Laboratory data

formula	volume of the conventional unit cell (measured) [Å³]
RuI3 (R-3, hexagonal axes, Z = 6, single crystal, 300 K, single-crystal X-ray diffraction)	759.9
NaLiCO3 (P-6m2, Z = 3, diffraction)	191.3
Yb2Ru2O7 (pyrochlore, Fd-3m, Z = 8)	1026
DyNiBi (F-43m, 12 atoms per cell, polycrystal, powder X-ray diffraction)	263.4